TiO2(100) [P4_2/mnm] covered by C49 ZrSi2(001) | r²SCAN+rVV10 (remark: this method failed a lab check: work of separation) | W_sep 1.19 J/m²
Zn3BeSe4 (P-43m) | DD-r²SCANH with spin-orbit coupling | calculated band gap 3.32 eV
C7H7NO6Sr (P-1, no. 2) | r²SCAN+rVV10 shifted to the HSE06 gap | 589 nm refractive index along an indicatrix axis inclined at 14° to a 1.53 | refractive index at 589 nm in a direction 43° from the b axis 1.80 | n(589 nm) at 42° from c 1.84
Ba1 Cu3 O5 Sr1 (Amm2, no. 38), -2% (001) biaxial strain | r²SCAN+rVV10 | mean density of states in a window of roughly ±0.2 eV centred on EF 0.311 states/eV per atom | strain-induced change in total energy 5.898 meV per atom | average of the two in-plane principal stresses (tension taken as positive) -3.354 GPa
Ni1 Si1 Zr1 (P6_3mc, no. 186) | PBEsol | lowest optical-branch frequency at the BZ center (negative for an imaginary mode) 155.1 1/cm
B1 La1 Mn2 Si2 (P4/mmm, no. 123), neutral La vacancy defect, 24 atoms/cell | LDA | mean density of states in a window of roughly ±0.4 eV centred on EF 0.599 states/eV per atom | spin polarization ratio near the Fermi energy -23.34 % | total spin magnetic moment of the cell 8.178 μ_B | maximum site-projected spin moment 1.255 μ_B
Ge1 Ir1 Lu1 (Pnma, no. 62) | r²SCAN | density of states at the Fermi energy including spin-orbit interaction 0.27 per eV per atom
caesium tin iodide (CsSnI3) (Pnma, no. 62) | PBE+D3 (remark: it relaxed far from the starting structure) | cell volume per atom 45.9 Å³ per atom; vs experiment: volume = 43.59 Å³/atom (300 K, diffraction)